Researchers measured Lu2O3 (D5_3 (bixbyite type), Ia-3, Z = 16, diffraction) and found that its cell volume is 1122 Å³, or 14.02 Å³ per atom.
Researchers measured RhP3 (skutterudite, Im-3, 32 atoms per cell, 298 K) and found that its cell volume is 511.1 Å³, or 15.97 Å³ per atom.
When N2H12SiC6OF6 (P21, Z = 2, 100 K, diffraction) is measured, the cell volume is 519.6 Å³, or 9.28 Å³ per atom.
When BaYb2NiO5 (Pnma, Z = 4, diffraction) is measured, the cell volume is 477.1 Å³, or 13.25 Å³ per atom.
When C16H22N2O5 (P1, 45 atoms per cell, 293 K, diffraction) is measured, the cell volume is 422.4 Å³, or 9.39 Å³ per atom.
Researchers measured GdCo5 (CaZn5 type, P6/mmm, Z = 1, X-ray diffraction) and found that its cell volume is 85.26 Å³, or 14.21 Å³ per atom.
Researchers measured Fe2P (Fe2P type, P-62m, Z = 3) and found that its cell volume is 102.9 Å³, or 11.44 Å³ per atom.
Researchers measured KCeS2 (alpha-NaFeO2 type delafossite, R-3m, hexagonal axes, 12 atoms per cell, single crystal, 100 K, hexagonal setting, single-crystal X-ray diffraction) and found that its cell volume is 336.7 Å³, or 28.06 Å³ per atom.